| Crystal | Symmetry | Case | Method | Driving force to decompose in water at pH 7 and 1.23 V [eV per atom] | Share of its atoms other than O and H that dissolve or leave as gas at pH 7 and 1.23 V [%] |
|---|---|---|---|---|---|
| Ba2NbN3 | #15 | pH: 7 | a Pourbaix diagram (r2SCAN, with tabulated energies of ions and oxides) | 3.53 | 83 |